BiSbSe3 (Pnma) was studied in HSE06+D3, where its magnetic moment equals 0.00 μB/atom.
Within r²SCAN+rVV10, Na3CeY3Se8 (R-3m) is found to have a field gradient Vzz (Na) of -0.082 ×10²¹ V/m², a field gradient's asymmetry (Na) of 0.25, a quadrupole coupling size (Na) of 0.207 MHz, a highest NQR line (Na) of 0.105 MHz, a field gradient Vzz (Ce) of 5.15 ×10²¹ V/m² and a field gradient's asymmetry (Ce) of 0.00.
Within r²SCAN+U+rVV10, CsTiI3 (C2/c) is found to have a mean Bader charge (Cs) of 0.85 e, a mean Bader charge (Ti) of 1.35 e and a mean Bader charge (I) of -0.73 e.
LaAuO (P4/nmm) was studied in r2SCAN meta-GGA, where its highest polar longitudinal frequency equals 532 cm-1.
Ti2MoWAg6Al6 (Fmmm) was studied in r2SCAN meta-GGA, where its volume equals 16.2 Å³/atom.
Within DFT (PBEsol), In2AlPSb2 (I-4m2) is found to have a lowest optical phonon at the zone centre (negative if imaginary) of 46.27 cm⁻¹, a mean lattice thermal conductivity at 300 K of 13.95 W/(m K), a lattice thermal conductivity across the c axis at 300 K of 15.95 W/(m K), a lattice thermal conductivity along the c axis at 300 K of 9.946 W/(m K) and a mean lattice thermal conductivity at 300 K with a single isotope of each element of 14.05 W/(m K).
B4P2AsSb (P-4m2) (-1.5% uniaxial strain along [001]) was studied in PBE0, where its computed band gap equals 2.03 eV.
YZn10Al2 (Fmmm) was studied in r2SCAN meta-GGA, where its interband ε2 (3 eV) equals 19 and its interband ε2 (5 eV) equals 4.2.
Within PET-OMAD-S (machine-learned potential), Ga4B4As6BiSb (Pm) is found to have a shear modulus (Hill average) of 48.86 GPa, a Young's modulus (Hill average) of 122.0 GPa, a Poisson's ratio (Hill average) of 0.249, a longitudinal speed of sound in a polycrystal of 4.975 km/s, a transverse speed of sound in a polycrystal of 2.878 km/s and an elastic Debye temperature of 354.0 K.
Within r²SCAN+U, NiTi3Sn2(PO4)6 (R3) is found to have a site moments (Ni) of 1.72 μB.
NiCr3(PO4)6 (P1) was studied in r²SCAN+U, where its log moment slope with log volume equals 2.47 and its hydrostatic bulk modulus equals 52.1 GPa.
γ-CuTi-type TiAg (+1.6% axial strain in the [110] direction) was studied in PET-OMAD-S (machine-learned potential), where its volume equals 16.5 Å³/atom. In experiments on unstrained TiAg (P4/mmm), the volume is 17.17 Å³/atom (diffraction).
HfV(BO3)2 (R-3) was studied in r²SCAN+U, where its density equals 5.71 g/cm³ and its energy above competing phases equals -5 meV/atom.
TiNb3N4 (Pm-3m) was studied in r2SCAN meta-GGA, where its bulk modulus equals 319 GPa.
Holes in Ca2MgSb2 (Cmc21) was studied in r²SCAN+SOC (remark: The undoped crystal's own electrons and holes change the coefficient by 10 μV/K or more up to 10¹⁸ per cm³ at 900 K, and the second set's often at heavier doping and lower temperature too. Those values hang on the gap, and on giving electrons and holes the same relaxation time. r2SCAN usually makes a gap too narrow. HSE06 gives these bands a gap of 0.85 eV), where its Seebeck coefficient at 600 K (doping 1e+18 per cm³) equals 471 μV/K, its Seebeck coefficient at 600 K (doping 1e+19 per cm³) equals 280 μV/K, its Seebeck coefficient at 600 K (doping 1e+20 per cm³) equals 128 μV/K and its Seebeck coefficient at 600 K (doping 1e+21 per cm³) equals 47 μV/K.
Within r2SCAN meta-GGA, CuSc7Zr8N16 (Cm) is found to have a density of 5.92 g/cm³, an energy above competing phases of 35 meV/atom, a cohesive energy of 6.77 eV/atom and a states at Fermi level of 0.17 per eV per atom.